Calculated properties

When Y2AgAuO4 (space group No. 187) is calculated with hybrid DFT (HSE06), the calculated smallest direct band-gap energy E_g,dir is 3.68 eV, the calculated E_gap with SO coupling is 3.25 eV and the calculated E_g^dir (with SOC) is 3.43 eV.
Experimentally, ZnPo (F-43m) has a density of 7.2 g/cm³ (sphalerite). We ran HSE06+D3 on zinc polonide (ZnPo) (space group No. 216) and found that its calculated smallest direct band-gap energy E_g,dir is 0.62 eV, its calculated E_gap with SO coupling is 0.00 eV, its mass density is 7.50 g/cc and its decomposition energy ΔE_d (compound minus competing phases) is -255 meV/atom.
As measured, GeV4S8 (F-43m) has a band gap of 0.3 eV (single crystal, dc resistivity). We ran hybrid DFT (HSE06) on GeV4S8 (space group F-43m) and found that its calculated smallest direct band-gap energy E_g,dir is 1.04 eV.
When CsZnSb (space group No. 194) is calculated with hybrid DFT (HSE06), the calculated smallest direct band-gap energy E_g,dir is 1.23 eV.
We ran hybrid DFT (HSE06) on Ba2MgS3 (space group Pnma) and found that its calculated smallest direct band-gap energy E_g,dir is 3.21 eV and its calculated E_gap with SO coupling is 3.17 eV.
When ZnH3CPO4 (space group R-3) is calculated with hybrid DFT (HSE06), the calculated smallest direct band-gap energy E_g,dir is 6.76 eV.
We ran hybrid DFT (HSE06) on C9H14N2O7 (space group P21) and found that its calculated smallest direct band-gap energy E_g,dir is 4.80 eV and its calculated E_gap with SO coupling is 4.75 eV.
We ran hybrid DFT (HSE06) on Sr2Bi2S5 (space group No. 62) and found that its calculated smallest direct band-gap energy E_g,dir is 2.20 eV and its calculated E_gap with SO coupling is 1.59 eV.
We ran hybrid DFT (HSE06) on GaSiS3 (space group No. 162) and found that its calculated smallest direct band-gap energy E_g,dir is 2.65 eV.
When YbMgNiH4 (space group P213) is calculated with hybrid DFT (HSE06), the calculated smallest direct band-gap energy E_g,dir is 2.49 eV, the calculated E_gap with SO coupling is 1.86 eV and the calculated E_g^dir (with SOC) is 1.91 eV.
We ran PBE0 on Al2MoO6 (space group No. 136) and found that its calculated smallest direct band-gap energy E_g,dir is 3.11 eV, its mass density is 4.77 g/cc and its decomposition energy ΔE_d (compound minus competing phases) is 106 meV/atom.
When Li2Cd3O4 (space group No. 12) is calculated with hybrid DFT (HSE06), the calculated smallest direct band-gap energy E_g,dir is 1.94 eV.